Measured properties

Experiment gives Se (hexagonal (gray, γ), P3121, 3 atoms per cell, 291 K) a conventional cell volume of 81.28 Å³.
Experiment gives Cs2P3 (Fmmm, 40 atoms per cell, diffraction) a conventional cell volume of 1412 Å³.
Experiment gives MnCO3 (calcite type, R-3c, hexagonal axes, Z = 6) a conventional cell volume of 308.6 Å³.
Experiment gives K3CrO4 (β, I-42m, 16 atoms per cell, powder, X-ray diffraction) a conventional cell volume of 283.3 Å³.
Experiment gives LuU4S5O4 (I4/mmm, 28 atoms per cell, diffraction) a conventional cell volume of 494.2 Å³.
Experiment gives N2H6F2 (rhombohedral, R-3m, Z = 3, hexagonal axes) a conventional cell volume of 244.2 Å³.
Experiments find that Sc2Se3O10 (P21/c, 60 atoms per cell, 298 K, diffraction) has a conventional cell volume of 870.2 Å³.
Experiments find that EuCuP (P63/mmc, 6 atoms per cell, 15 K, powder XRD) has a conventional cell volume of 119.4 Å³.